zinc-blende ZnO, -2.4% uniaxial strain along [110] by optB86b-vdW (remark: without LO-TO splitting) => ω_max(Γ) 395 cm⁻¹ [observed: ZnO (P63mc): highest zone-centre phonon = 552 cm⁻¹ (the silent B1 mode, at 10 K, by inelastic neutron scattering, on a single crystal)]